| Crystal | Space group | Case | Functional | Remark | Result | observed |
|---|---|---|---|---|---|---|
| BaNi2P4 | Immm, orthorhombic | positive charge carriers (holes) | HSE06 with spin–orbit coupling | - | Seebeck coefficient at 300 K (doping 1e+18 per cm³) 7 μV/K; Seebeck coefficient at 300 K (doping 1e+19 per cm³) 7 μV/K; Seebeck coefficient at 300 K (doping 1e+20 per cm³) 7 μV/K; Seebeck coefficient at 300 K (doping 1e+21 per cm³) 6 μV/K | - |
| Mg5TeSe4 | I-4m2 | electrons | HSE06 with spin–orbit coupling | - | highest power factor over relaxation time (300 K) 1.9 ×10¹⁰ W/(m K² s); highest power factor over relaxation time (600 K) 5.1 ×10¹⁰ W/(m K² s); highest power factor over relaxation time (900 K) 8.8 ×10¹⁰ W/(m K² s) | - |
| BiGa2O5 | Pnma, orthorhombic | - | r2SCAN+rVV10 | - | volume 11.5 Å³/atom | - |
| CaO4PTl | P2_1/m, monoclinic | - | r2SCAN+rVV10 | - | field gradient Vzz (P) -0.86 ×10²¹ V/m²; field gradient's asymmetry (P) 0.21 | - |
| O4Rb4Ti | P-1, triclinic | - | r2SCAN meta-GGA | - | hole mass (at 10° from b) 4.1 m_e; hole mass (at 17° from [1−11]) 9.0 m_e; hole mass (at 10° from [10−1]) 27 m_e | - |
| ScInTe2 | R3m | Sb substituting for Te (site 1 of 2), 1 in 14 | GGA-PBEsol | - | density of states within about 0.4 eV of the Fermi level 0.172 states/eV per atom | - |
| YbSb2O4Cl | P4/mmm | - | r2SCAN meta-GGA | - | energy of formation -2.08 eV/atom | - |
| AsCF5N2OS2 | P2_1/c, monoclinic | - | rVV10 | - | volume 14.2 Å³/atom | volume 14.87 Å³/atom (diffraction) |
| Mn4SiO4(TeO3)Cl2 | P21/m | - | r2SCAN+U+rVV10 | without LO-TO splitting | top optical phonon 940 cm-1 | - |
| AgBaMg | P-62m, hexagonal | - | r2SCAN meta-GGA | - | unscreened plasma energy of free electrons 3.00 eV; least unscreened plasma energy over polarisations 2.63 eV; lowest plasmon 8.62 eV; plasmonic quality −ε1/ε2 at 633 nm 0.81; sunlight absorbed by an opaque piece 35 %; daylight through a 10 nm film 42 % | - |
| ThCr2Si2-type SrPd2Sb2 | I4/mmm | - | r2SCAN meta-GGA | - | field gradient Vzz (Sr) -1.02 ×10²¹ V/m²; field gradient's asymmetry (Sr) 0.00; quadrupole coupling size (Sr) 7.52 MHz; highest NQR line (Sr) 1.25 MHz; field gradient Vzz (Pd) 0.84 ×10²¹ V/m²; field gradient's asymmetry (Pd) 0.00 | - |
| Ba4InO8Re | Cmmm, orthorhombic | - | r2SCAN meta-GGA | - | electron density of states mass 4.7 m_e; effective density of conduction states at 300 K 2.6e+20 per cm³; distance to the next conduction band of its spin 0.61 eV; hole mass 10 m_e; hole density of states mass 7.2 m_e; effective density of valence states at 300 K 4.8e+20 per cm³ | - |
| SrPdRuGe2 | I-4m2 | - | HSE06 hybrid DFT | - | density of states within about 0.2 eV of the Fermi level 0.237 states/eV per atom; shear modulus (Hill average) 61.27 GPa; Young's modulus (Hill average) 149.6 GPa; elastic constant C11 194.0 GPa; elastic constant C12 70.14 GPa; elastic constant C13 54.73 GPa | - |
| Ge2Ni2TiZr | P-4m2, tetragonal | - | MACE-MPA-0+D3(BJ) (machine-learned potential) | - | bulk modulus 155 GPa | - |
| AlCuSe4Zn2 | I-42m, tetragonal | - | r2SCAN meta-GGA | signs depend on the cell's orientation | piezoelectric strain coefficient (d14) -1.1 pC/N; piezoelectric strain coefficient (d36) -0.6 pC/N | - |
| Ag2CoF6Mg | P2_1/c, monoclinic | - | r2SCAN+U | - | nearest neighbours (Mg–F) 1.98 Å; nearest neighbours (Co–F) 2.04 Å; nearest neighbours (Ag–F) 2.39 Å | - |
| CaRh2Al2 | P4/mbm | - | r2SCAN meta-GGA | - | field gradient Vzz (Al) -1.13 ×10²¹ V/m²; field gradient's asymmetry (Al) 0.13; quadrupole coupling size (Al) 3.99 MHz; highest NQR line (Al) 1.19 MHz | - |
| IrMg3Sn3 | P6_3/mmc, hexagonal | - | r2SCAN meta-GGA | - | calculated band gap 0.00 eV | - |
| IrTe2 on BP(110) | - | - | r2SCAN with HSE06 band edges | this method failed its lab check | electron barrier 1.18 eV; hole barrier 0.77 eV | - |
| Hf2N4TiZr | P2/m, monoclinic | - | r2SCAN meta-GGA | - | mean Bader charge (Hf) 2.11 e; mean Bader charge (Zr) 1.97 e; mean Bader charge (Ti) 1.71 e; mean Bader charge (N) -1.97 e | - |
| ZnIn2Se4 | - | sheet | GGA-PBEsol | doubtful | work function 6.30 eV | - |
| In5RuZr | P4/mmm, tetragonal | - | r2SCAN meta-GGA | metallic, and in good metals electrons carry most of the heat | bulk over shear modulus 2.30; longitudinal sound speed 4.26 km/s; transverse sound speed 2.23 km/s; mean sound speed 2.50 km/s; Debye temperature 267 K; minimum lattice thermal conductivity 0.63 W/(m K) | - |
| rutile O2Ti | - | Li_i, under the most favorable growth conditions for the defect | r2SCAN with HSE06 band edges | further charges may be stable | formation energy with Fermi level at valence band top (charge +1) -2.37 eV; formation energy with Fermi level at valence band top (charge 0) 0.91 eV | - |
| CaScFe2Si2C | Cm | - | r2SCAN meta-GGA | - | elastic constant (C11) 172 GPa; elastic constant (C12) 60.0 GPa; elastic constant (C13) 46.7 GPa; elastic constant (C22) 208 GPa; elastic constant (C23) 37.9 GPa; elastic constant (C33) 192 GPa | - |